Simulation summary

SrZnMn(PO<sub>4</sub>)<sub>2</sub> in P-1, #2 by r2SCAN+U → isochoric heat capacity (50 K) 42 J/(mol K), isochoric heat capacity (100 K) 104 J/(mol K), isochoric heat capacity (200 K) 179 J/(mol K), isochoric heat capacity (298 K) 224 J/(mol K), isochoric heat capacity (600 K) 286 J/(mol K), isochoric heat capacity (1000 K) 308 J/(mol K)
BaCo<sub>2</sub>(PO<sub>4</sub>)<sub>2</sub> in R-3, #148 by r2SCAN+U → isochoric heat capacity (50 K) 38 J/(mol K), isochoric heat capacity (100 K) 96 J/(mol K), isochoric heat capacity (200 K) 177 J/(mol K), isochoric heat capacity (298 K) 222 J/(mol K), isochoric heat capacity (600 K) 286 J/(mol K), isochoric heat capacity (1000 K) 308 J/(mol K)
Ba<sub>2</sub>TiTaO<sub>6</sub> in P4/mmm, #123, in the unit cell of Ba<sub>2</sub>AlTaO<sub>6</sub> by PBEsol+DMFT → electronic heat capacity coefficient γ 6.90 mJ/(mol K²)
M'-LuTaO4 in P2/c by DFT-PBEsol → lowest optical phonon at the zone centre (negative if imaginary) 100.1 cm⁻¹, mean linear thermal expansion coefficient at 300 K 9.221 10⁻⁶/K, mean Grüneisen parameter at 300 K 1.433, heat capacity at constant pressure at 300 K 115.62 J/(mol K), entropy at 298.15 K 122.04 J/(mol K)
Ti3In5 in Pmmm by DFT-r2SCAN → energy above hull 68 meV/atom, cohesive energy 3.44 eV/atom, states at Fermi level 0.46 per eV per atom, unenhanced Sommerfeld coefficient 8.72 mJ/(mol K²), density 7.42 g/cm³
ordered Ba<sub>0.25</sub>Sr<sub>0.75</sub>Si<sub>2</sub> in R32, #155 by DFT-PBEsol → mean linear thermal expansion coefficient at 300 K 11.00 10⁻⁶/K, mean Grüneisen parameter at 300 K 1.266, heat capacity at constant pressure at 300 K 68.85 J/(mol K), entropy at 298.15 K 94.59 J/(mol K)
rodolicoite (FePO<sub>4</sub>) by r2SCAN+U → isochoric heat capacity (50 K) 21.6 J/(mol K), isochoric heat capacity (100 K) 43.2 J/(mol K), isochoric heat capacity (200 K) 75.6 J/(mol K), isochoric heat capacity (298 K) 97.2 J/(mol K), isochoric heat capacity (600 K) 129.0 J/(mol K), isochoric heat capacity (1000 K) 141.0 J/(mol K)
Mo2InC in P63/mmc by PBEsol+DMFT → electronic heat capacity coefficient γ 6.424 mJ/(mol K²)
CuNb<sub>2</sub>Sb<sub>3</sub> in P-4m2, #115 by DFT-PBEsol → lowest optical phonon at the zone centre (negative if imaginary) 92.02 cm⁻¹, mean linear thermal expansion coefficient at 300 K 9.069 10⁻⁶/K, mean Grüneisen parameter at 300 K 1.773, heat capacity at constant pressure at 300 K 146.52 J/(mol K), entropy at 298.15 K 204.84 J/(mol K)
TaRh in P4/mmm, #123, (101) facet, 4.6 Å thick layer by PBEsol+DMFT → electronic heat capacity coefficient γ 6.574 mJ/(mol K²)
In2Bi in P63/mmc by r2SCAN+rVV10 → energy above hull 48 meV/atom, cohesive energy 2.59 eV/atom, states at Fermi level 0.42 per eV per atom, unenhanced Sommerfeld coefficient 2.94 mJ/(mol K²), density 8.58 g/cm³, formation energy with spin-orbit coupling 0.023 eV/atom [observed: Sommerfeld coefficient 10.62 mJ/(mol K²) (at a low temperature, by relaxation calorimetry, on a polycrystal)]
Ba4BiS2 in Cmcm by r2SCAN+rVV10 → energy above hull 53 meV/atom, cohesive energy 4.30 eV/atom, states at Fermi level 0.09 per eV per atom, unenhanced Sommerfeld coefficient 1.47 mJ/(mol K²), density 5.02 g/cm³, formation energy with spin-orbit coupling -1.782 eV/atom
LaNiGa2Al4 in P4/mmm by DFT-r2SCAN → energy above hull 0.0 meV/atom, cohesive energy 4.17 eV/atom, states at Fermi level 0.18 per eV per atom, unenhanced Sommerfeld coefficient 3.36 mJ/(mol K²), density 5.14 g/cm³
CuAuS in Cmcm, #63 by DFT-r2SCAN → vibrational entropy (50 K) 24.9 J/(mol K), vibrational entropy (100 K) 51.9 J/(mol K), vibrational entropy (200 K) 90.6 J/(mol K), vibrational entropy (298 K) 117.0 J/(mol K), vibrational entropy (600 K) 166.8 J/(mol K), vibrational entropy (1000 K) 204.6 J/(mol K)
antifluorite Na<sub>2</sub>O by DFT-PBEsol → mean linear thermal expansion coefficient at 300 K 26.56 10⁻⁶/K, mean Grüneisen parameter at 300 K 1.476, heat capacity at constant pressure at 300 K 69.21 J/(mol K), entropy at 298.15 K 74.85 J/(mol K) [observed: heat capacity 69.1 J/(mol K) (298 K), standard entropy 72.8 J/(mol K) (298 K)]
V<sub>3</sub>CuN in Pm-3m, #221 by PBEsol+DMFT → electronic heat capacity coefficient γ 20.470 mJ/(mol K²)
ordered Mg<sub>0.25</sub>Zn<sub>0.75</sub>F<sub>2</sub> in Cm, #8 by DFT-r2SCAN → vibrational entropy (50 K) 6.6 J/(mol K), vibrational entropy (100 K) 22.2 J/(mol K), vibrational entropy (200 K) 52.8 J/(mol K), vibrational entropy (298 K) 76.5 J/(mol K), vibrational entropy (600 K) 124.2 J/(mol K), vibrational entropy (1000 K) 161.4 J/(mol K)
VFe<sub>5</sub>Si<sub>4</sub> in P4/mmm, #123 by DFT-r2SCAN → energy above hull 79 meV/atom, cohesive energy 4.90 eV/atom, states at Fermi level 0.33 per eV per atom, unenhanced Sommerfeld coefficient 7.7 mJ/(mol K²), density 7.02 g/cm³
Sr<sub>2</sub>Pd<sub>6</sub>P in C2/m, #12 by DFT-r2SCAN → energy above hull 79 meV/atom, cohesive energy 4.15 eV/atom, states at Fermi level 0.46 per eV per atom, unenhanced Sommerfeld coefficient 9.81 mJ/(mol K²), density 8.42 g/cm³
EuGa<sub>2</sub>O(BO<sub>3</sub>)<sub>2</sub> in C2, #5 by DFT-r2SCAN → energy above hull 61 meV/atom, cohesive energy 5.85 eV/atom, states at Fermi level 0.10 per eV per atom, unenhanced Sommerfeld coefficient 3.0 mJ/(mol K²), density 4.15 g/cm³
BaCaAu<sub>5</sub>Si<sub>2</sub> in P4/mmm, #123 by DFT-r2SCAN → energy above hull 87 meV/atom, cohesive energy 3.93 eV/atom, states at Fermi level 0.28 per eV per atom, unenhanced Sommerfeld coefficient 6.03 mJ/(mol K²), density 9.28 g/cm³, formation energy with spin-orbit coupling -0.534 eV/atom
SrCo6Ga12 in R-3m by DFT-r2SCAN → energy above hull 103 meV/atom, cohesive energy 3.55 eV/atom, states at Fermi level 0.49 per eV per atom, unenhanced Sommerfeld coefficient 21.8 mJ/(mol K²), density 7.34 g/cm³
ZnNi<sub>2</sub>GeO<sub>5</sub> in P2<sub>1</sub>/m, #11 by PET-OMat, harmonic, at constant volume, on a structure that the potential relaxed and DFT didn't → harmonic heat capacity at 298 K by a learned potential 175.5 J/(mol K)
Nd<sub>3</sub>Ir in Pnma, #62 by DFT-r2SCAN → energy above hull 1 meV/atom, states at Fermi level 1.00 per eV per atom, unenhanced Sommerfeld coefficient 9.48 mJ/(mol K²), density 8.68 g/cm³, net moment without 4f moments 0.36 μB per formula unit, formation energy with spin-orbit coupling -0.510 eV/atom
LaAu<sub>9</sub>Ga<sub>3</sub> in C2/m, #12 by DFT-r2SCAN → energy above hull 35 meV/atom, cohesive energy 3.66 eV/atom, states at Fermi level 0.31 per eV per atom, unenhanced Sommerfeld coefficient 9.6 mJ/(mol K²), density 14.63 g/cm³, formation energy with spin-orbit coupling -0.335 eV/atom
B<sub>2</sub>CTe in I-42d, #122 by DFT-PBEsol → entropy at 298.15 K 53.24 J/(mol K)
SrAu<sub>5</sub>Al<sub>2</sub>As in Pmmn, #59 by PET-MAD, harmonic, at constant volume, on a structure that the potential relaxed and DFT didn't → harmonic heat capacity at 298 K by a learned potential 216.0 J/(mol K)
GeP<sub>2</sub> in Pbam, #55 by r2SCAN+rVV10 → isochoric heat capacity (50 K) 12.6 J/(mol K), isochoric heat capacity (100 K) 31.2 J/(mol K), isochoric heat capacity (200 K) 55.2 J/(mol K), isochoric heat capacity (298 K) 64.8 J/(mol K), isochoric heat capacity (600 K) 72.0 J/(mol K), isochoric heat capacity (1000 K) 73.8 J/(mol K)
elpasolite Cs<sub>2</sub>KCrF<sub>6</sub> by r2SCAN, quasi-harmonic to first order, at constant pressure, with the electrons' part, if any → heat capacity at constant pressure at 300 K by r2SCAN 229 J/(mol K)
Pu<sub>2</sub>C<sub>3</sub> in I-43d, #220 by DFT-r2SCAN → energy above hull 0.0 meV/atom, cohesive energy 6.15 eV/atom, states at Fermi level 0.53 per eV per atom, unenhanced Sommerfeld coefficient 6.30 mJ/(mol K²), density 12.22 g/cm³, formation energy with spin-orbit coupling -0.300 eV/atom [observed: cohesive energy 6.15 eV per atom (cubic, atomization energy from thermochemical data at 298 K), Sommerfeld coefficient 90 mJ/(mol K²) (from 6.3 to 20 K, from the heat capacity, on a polycrystal), density 12.7 g/cm³ (theoretical density), formation enthalpy -149.4 kJ/mol, or -0.30968 eV/atom (298 K)]
VP<sub>4</sub>, film, in (001) orientation,, thickness ≈ 8 Å, As substituted for the outermost P by PBEsol+DMFT → electronic heat capacity coefficient γ 8.580 mJ/(mol K²)
Rb<sub>2</sub>AuI<sub>6</sub> in P-1, #2 by r2SCAN+rVV10 → energy above hull 78 meV/atom, cohesive energy 2.32 eV/atom, states at Fermi level 0.16 per eV per atom, unenhanced Sommerfeld coefficient 3.33 mJ/(mol K²), density 4.73 g/cm³, formation energy with spin-orbit coupling -0.733 eV/atom